Calculated properties

ScZr2Sb (Cmcm)
functional: r2SCAN
DOS at E$_{F}$ with SOC: 0.89 per eV per atom

Sr2Pb2HoCu3O8 (P21/c, No. 14)
functional: r2SCAN
electron effective mass along b: 0.71 m0
conduction-band effective mass along c: 0.72 m0
electron effective mass along a: 2.6 m0

barium orthovanadate (Ba$_{3}$V$_{2}$O$_{8}$) (R-3m, No. 166), promethium on the barium site, multiplicity 6, Wyckoff letter c, fractional position 0, 0, 0.21
functional: r²SCAN with HSE06 band edges
E$_{ZPL}$ (hole capture, initial charge 0): 4.49 eV
relaxation energy E$_{rel}$ (hole capture, initial charge 0): 1.22 eV
mean phonon energy E$_{ph}$ for capture of a hole by the 0 charge state: 71 meV
emission peak energy for radiative hole capture in charge state 0: 3.27 eV
spectral width of the emission at T = 300 K (h⁺ capture, initial q = 0): 0.74 eV

(10-11) NiAl$_{6}$TiO$_{12}$ surface (R3c, No. 161)
functional: r2SCAN
surface energy σ: 1.72 J/m^2

CaB$_{2}$O$_{3}$F$_{2}$ (P31m, No. 157), in the SrB$_{2}$O$_{3}$F$_{2}$ lattice
functional: HSE06+BSE
E$_{b}$^exc of the direct-exciton ground state: 1.106 eV
optical gap (lowest bright exciton): 7.326 eV
refractive index at 589 nm including excitonic effects: 1.642

TaNb$_{2}$B$_{6}$ (R-3m, No. 166)
functional: PET-OMAD-S (machine-learned potential)
Hill shear modulus: 186.6 GPa
Young's modulus (Voigt–Reuss–Hill average): 451.1 GPa
single-crystal elastic constant C11: 527.1 GPa
single-crystal elastic constant C12: 105.3 GPa
single-crystal elastic constant C13: 178.2 GPa
single-crystal elastic constant C33: 360.5 GPa

Bi12TiO20 (I23)
functional: r2SCAN
stiffness coefficient c$_{11}$: 127 GPa
stiffness coefficient c$_{12}$: 28.5 GPa
stiffness coefficient c$_{44}$: 23.5 GPa
experiment: C11 125 GPa (295 K), C12 28 GPa (295 K), C44 24 GPa (295 K)

germanium-sulfur glass (47 at.% Ge and 53 at.% S)
functional: r²SCAN with HSE06's shift
remark: a learned potential made the glass
refractive index at a wavelength of 1550 nm: 2.939